First-principles data

HSE gives Ba3SnP4 (Pnma) a theoretical band gap of 1.09 eV.
HSE gives BaCu2Sb2Se6 (P-1) a theoretical band gap of 0.90 eV.
r²SCAN predicts that Cs2NaCmF6 (Fm-3m) has a theoretical band gap of 4.43 eV.
HSE gives BiH4Cl (P2_1/m) a theoretical band gap of 0.80 eV.
CAM-B3LYP gives cubic spinel trigermanium tetranitride (at the r²SCAN equilibrium geometry) a theoretical band gap of 6.41 eV.
GGA-PBEsol gives a (001)-oriented surface of protactinium(IV) chloride (PaCl4) (I4_1/amd) (slab thickness = 5.6 Å) (remark: doubtful) a theoretical band gap of 0.00 eV.
HSE gives the (101) surface of MgHf4In5 (P4/mmm) (12.2 Å film) a theoretical band gap of 0.00 eV.
HSE gives LaAsO4 (I41/amd) (on the lattice of InAsO4) a theoretical band gap of 7.09 eV.
HSE predicts that Ca3Ga2N4 (C2/c) has a theoretical band gap of 3.17 eV.
r²SCAN gives AgCr2Te4 (Fd-3m) a theoretical band gap of 0.00 eV.
HSE gives rhombohedral cesium tribromogermanate (R3m) a theoretical band gap of 2.23 eV.
PBEsol+DMFT gives TiTaTe (P4/nmm) a theoretical band gap of 0.00 eV.
When unstrained AlN (phase not stated) is measured, the band gap is 6.2 eV (298 K, second group's measurement, ±0.1 eV, optical absorption). TASK predicts that AlN (P42/mnm) (+2% biaxial strain in the (110) plane) has a theoretical band gap of 5.21 eV.
HSE predicts that SrDyAgSe3 (P2_1/m) (remark: 4f levels left out) has a theoretical band gap of 1.67 eV.
Measurements on LiCl (Fm-3m) find a band gap of 9.4 eV. vdW-DF-cx gives B1 lithium chloride a theoretical band gap of 6.45 eV.
GGA-PBEsol predicts that NaCuMnSe2 (Cm) ((001) in-plane biaxial strain of +1.6%) has a theoretical band gap of 0.67 eV.
HSE12s predicts that a (110)-oriented W5Mo3 surface (P4/mmm) (slab thickness = 11.1 Å) has a theoretical band gap of 0.00 eV.
TASK predicts that GaPbIO6 (P312) has a theoretical band gap of 2.92 eV.
DD-RSH-CAM with spin-orbit coupling gives La3InS6 (R-3) a theoretical band gap of 3.31 eV.
HSE predicts that BaMgPd2Ag2 (P-3m1) has a theoretical band gap of 0.00 eV.
DD-RSH-CAM gives monoclinic tetrabromomethane (under 8 GPa pressure) a theoretical band gap of 3.92 eV.
HSE predicts that FrRb4Br5 (Immm) has a theoretical band gap of 5.26 eV.
r²SCAN gives Cs2CaZn3F12 (R-3m) a theoretical band gap of 0.00 eV.
r²SCAN gives NbRuSn (F-43m) a theoretical band gap of 0.00 eV.